crystal, symmetry, system, method, result, experiment
Hf3Cu2, "I4/mmm, No. 139", at 4 GPa, DFT (PBEsol), lowest optical phonon at the zone centre (negative if imaginary) 88.77 cm⁻¹, -
Zn2AlCr3Se8, "R-3m, No. 166", -, HSE06 hybrid DFT, calculated least direct gap 1.95 eV, -
Ga3AlPN3, Pm, -, r2SCAN meta-GGA, volume 13.1 Å³ per atom, -
Y2PtS, "Cmcm, No. 63", -, r2SCAN meta-GGA, states at Fermi level with spin-orbit coupling 0.43 per eV per atom; cohesive energy with spin-orbit coupling 5.85 eV/atom, -
β-Ga0.75Al1.25O3/β-Ga1.25Al0.75O3 heterostructure grown on β-Ga0.75Al1.25O3(010), -, -, a dielectric-dependent hybrid + spin-orbit coupling, electron barrier from the first layer into the second -0.563 eV; calculated first layer's gap 6.737 eV; calculated second layer's gap 6.104 eV, -
KTl3Be2F8, P-3m1, -, HSE06 hybrid DFT, calculated least direct gap 5.72 eV; calculated band gap with spin-orbit coupling 5.46 eV; calculated least direct gap with spin-orbit coupling 5.52 eV, -
β-CdTeO3, -, -, rVV10, lattice constant a 7.532 Å; lattice constant b 14.693 Å; lattice constant c 11.212 Å, "a = 7.458, b = 14.522, c = 11.046 Å (293 K, diffraction, on the paper's own axes)"
PbCu2CdTe3S, "Cm, No. 8", (20-1) facet, r2SCAN+rVV10, surface energy 0.41 J/m², -